Crystal; Space group; System; measured; Theory; Volume [Å³/atom]
BaCuScTe3; No. 63; -; -; HSE06; 29.5
B2 AuMg; -; -; volume = 17.31 Å³/atom (diffraction); PBE; 18.1
InGaSe2; P63mc; -; -; r2SCAN+rVV10; 26.8
Li2MgPb; No. 225; -; volume = 19.49 Å³/atom (diffraction); PBE; 19.9
Pb2Lu2O7; Fd-3m; -; -; r2SCAN; 13.4
Ba8CaO18Te3; No. 14; -; -; r2SCAN; 15.9
IrAsTe; P213; -; -; r2SCAN+D4; 19.7
CsGa4As3S2; P-4m2; -; -; r2SCAN+rVV10; 24.0
CsZn4Sb3; P4/mmm; -; -; r2SCAN+rVV10; 27.2
BiSb; No. 160; -; -; r2SCAN+rVV10; 33.2
AlAs2GaIn2P2; No. 8; -; -; PBE; 25.0
CsGeBr3; Amm2; -; -; r2SCAN+rVV10; 34.6
Fe2Mn3O8Si; No. 160; -; -; r2SCAN+U; 10.8
antifluorite Ca2Ge; -; -; Ca2Ge (P63mc): volume = 31.39 Å³/atom (diffraction); LDA; 28.7
stishovite (SiO2); P42/mnm; -3.6% uniaxial strain along [110]; unstrained SiO2 (P42/mnm): volume = 7.77 Å³/atom (diffraction); BKS (force field); 7.5
N3O9Pr5Si3; No. 176; -; -; r2SCAN; 15.1
AgF6Rb2Rh; No. 225; -; -; r2SCAN; 16.3
Ga2GeI2; No. 119; -; -; r2SCAN+rVV10; 31.4
GeKLaS4; No. 4; -; -; r2SCAN+rVV10; 26.2
B2NP; No. 8; ε_[010] = -0.75%, uniaxial; -; PBE+D3; 9.6
GaN2Y; No. 115; -; -; LDA; 14.2
Ge3Sr; No. 194; -; -; r2SCAN; 23.6
zinc-blende GaP; F-43m; -; volume = 20.24 Å³/atom (diffraction); PBEsol; 20.1
rock-salt ClNa; No. 225; under an applied pressure of 4 GPa; ClNa (Fm-3m) at ambient pressure: volume = 22.43 Å³/atom (diffraction); SCAN; 19.2
CrO2Cl2; Pmmn; -; -; PBE; 33.8
Cu2O3Sr; No. 65; -; -; rev-vdW-DF2; 13.3
perovskite-type BLaRh3; -; -; volume = 15.42 Å³/atom (diffraction); r2SCAN; 15.5
As7LiRb2; No. 146; -; -; HSEsol; 32.4
Hf2N4NbTi; No. 119; -; -; PBEsol; 10.7
AlGa2N2P; No. 119; -; -; PET-OMat-S (machine-learned potential); 13.9
AlB2-type B2Nb; -; -; -; r2SCAN; 9.2
BeTe; F-43m; +0.5% uniaxial strain along [111]; -; CHGNet 0.3.0+D3(BJ) (machine-learned potential); 21.8